DFT results

At the r2SCAN+rVV10 level, In2ZrBr6 (space group P4/mnc) shows a V/N of 31.4 Å³ per atom. At the r2SCAN level, ZrCoPtZn (space group F4̄3m) shows a V/N of 15.4 Å³ per atom. At the r2SCAN+U level, Zn₁₅Ni₁₃Mn₂O₃₀(OH)₂ (space group Cm) shows a V/N of 9.5 Å³ per atom. At the PET-OMat-S (machine-learned potential) level, HfZrTi₂Ir₂ (space group Imm2) ((1+1) SL) shows a V/N of 17.5 Å³ per atom. According to WC, Li₂PbSi (space group F4̄3m) has a V/N of 20.2 Å³ per atom. According to HSE06, Ba₂CoIr₃Cu₂ (space group Pm) has a V/N of 22.5 Å³ per atom. At the r2SCAN level, Li₄NiN₂ (space group Immm) (remark: not the ground state) shows a V/N of 12.3 Å³ per atom. According to rMS-RPBEl, Si7C (space group P-4m2) has a V/N of 17.6 Å³ per atom. According to r2SCAN, Na₃Sc₃GeO₈ (space group R3̄m) has a V/N of 12.0 Å³ per atom. At the HSE06 level, Nb₂Mo₃Al (space group R3̄m) shows a V/N of 16.5 Å³ per atom. At the MACE-MPA-0 (machine-learned potential) level, Sn₂PbSi (space group I4̄2d) (-1% [110] uniaxial strain) shows a V/N of 32.6 Å³ per atom. According to r2SCAN, Sc2TiGaN (space group P4/mmm) has a V/N of 15.7 Å³ per atom. According to HSE06+D3, trirutile nickel tantalate (remark: D3 may have made this false) has a V/N of 11.1 Å³ per atom. As measured, NiTa2O6 (P42/mnm) has a volume of 11.33 Å³/atom (diffraction). According to r2SCAN, Na₆O(PO₄)I (space group F4̄3m) has a V/N of 16.3 Å³ per atom. According to r2SCAN, TiSi3O8 (space group P2/m) has a V/N of 8.4 Å³ per atom. At the r2SCAN level, Nb₈CoSi₃ (space group P4/mcc) shows a V/N of 16.1 Å³ per atom. According to r2SCAN+SOC, wurtzite-derived Zn₃MoN₄ ((001) in-plane biaxial strain of -3%) has a V/N of 11.6 Å³ per atom. Experimentally, unstrained Zn3MoN4 (Pmn21) has a volume of 12.33 Å³/atom (295 K, diffraction). At the PET-OMAD-S (machine-learned potential) level, W₂Mo₄RuAg (space group Pmmm) shows a V/N of 15.3 Å³ per atom. At the r2SCAN level, MgScCuSn (space group F-43m) shows a V/N of 19.2 Å³ per atom. At the r2SCAN+rVV10 level, CaAs2P (space group P-1) shows a V/N of 22.0 Å³ per atom. According to r2SCAN, Sr₃Zn₃Ga (space group C2/m) has a V/N of 27.9 Å³ per atom. According to r2SCAN, Sr₂Cu₂ZnO₂S₂ (space group I4/mmm) has a V/N of 15.7 Å³ per atom. According to r2SCAN, NiRh₂Ir₉ (space group P4/mmm) has a V/N of 13.9 Å³ per atom. At the r2SCAN level, BSiGeAs (space group P4̄) ((2+2) SL) shows a V/N of 17.0 Å³ per atom. According to r2SCAN+rVV10, C₆H₄BClF₃NO₂ (space group C2/c) has a V/N of 11.3 Å³ per atom. Experiment gives it a volume of 12.17 Å³/atom (120 K, diffraction). At the r2SCAN+U level, Cs2TlUCl6 (space group Pmmn) shows a V/N of 39.8 Å³ per atom. At the r2SCAN level, Pb₄SnS₂Se₃ (space group R3̄m) ((0001) in-plane biaxial strain of +1%) shows a V/N of 28.2 Å³ per atom. According to r2SCAN, MnFeSi5 (space group Pm) has a V/N of 13.1 Å³ per atom. At the r2SCAN+D3(BJ) level, LiMg₃Zn₆Al₂ (space group R3m) shows a V/N of 16.0 Å³ per atom. At the revPBE+D3 level, Ni3P (space group I-4) shows a V/N of 10.4 Å³ per atom. As measured, it has a volume of 10.98 Å³/atom (diffraction). At the r2SCAN+D3(BJ)-ATM level, Nb4N4SO3 (space group P1) shows a V/N of 11.6 Å³ per atom. At the LDA level, tiemannite (mercury(II) selenide) shows a V/N of 28.0 Å³ per atom. Experiment gives HgSe (F-43m) a volume of 28.15 Å³/atom (diffraction).